Calculations on tetragonal Mg1 Na2 S4 Si1 in I-4 with r2SCAN yield a ΔHf of -1.29 eV/atom.
With r2SCAN+rVV10, we obtain for a two-dimensional structure of O3 P1 V1 (two layers, parallel, O over a deeper O) (remark: doubtful: it includes the strain energy of another functional's geometry) an adhesion energy between the two layers of 1.704 J m-2.
With r2SCAN+U, we obtain for triclinic Fe11 Na1 O16 in P1 a density ρ of 4.90 g/cm3.
Calculations on orthorhombic Fe1 K2 P2 in Ibam with r2SCAN yield a density ρ of 2.47 g/cm3, a formation energy ΔEcp relative to the most competing phases of 54 meV/atom, an energy of cohesion of 3.07 eV/atom and a D(EF) of 0.27 per eV per atom.
In experiments on ZnTe (P63mc) at ambient pressure, the volume is 27.59 Å³/atom (diffraction). Calculations on hexagonal ZnTe in P63mc (at 3 GPa) with PBEsol yield a volume per atom of 26.5 A^3/atom.
With r2SCAN, we obtain for monoclinic Al2 B2 Ba1 O7 in Cm a B0 of 53 GPa.
With r2SCAN+rVV10, we obtain for rhombohedral C1 N2 Yb1 in R-3m a volume per atom of 14.0 A^3/atom.
Experimentally, BaTe (Fm-3m) has a formation enthalpy of -269.6 kJ/mol. With PBE, we obtain for rocksalt BaTe a ΔHf of -1.81 eV/atom.